Computed values

Compound & Space group & Functional & Result & expt. \\
\hline
Na$_4$Tb$_3$BiS$_8$ & R-3m & r²SCAN & ab-plane hole mass 0.94 mₑ; hole mass parallel to the c-axis 3.9 mₑ & - \\
Au & Fm-3m & r²SCAN & shear modulus 18.5 GPa; elastic modulus 53.5 GPa; Poisson's ratio 0.44; ρ 18.7 g/cm^3; B 154 GPa; universal elastic anisotropy (A$_U$) 0.98 & shear modulus = 28 GPa (hard), Young's modulus = 79 GPa, Poisson's ratio = 0.44 (293 K), density = 19.3 g/cm³ (native gold), bulk modulus = 173.2 GPa (fcc, 293 K) \\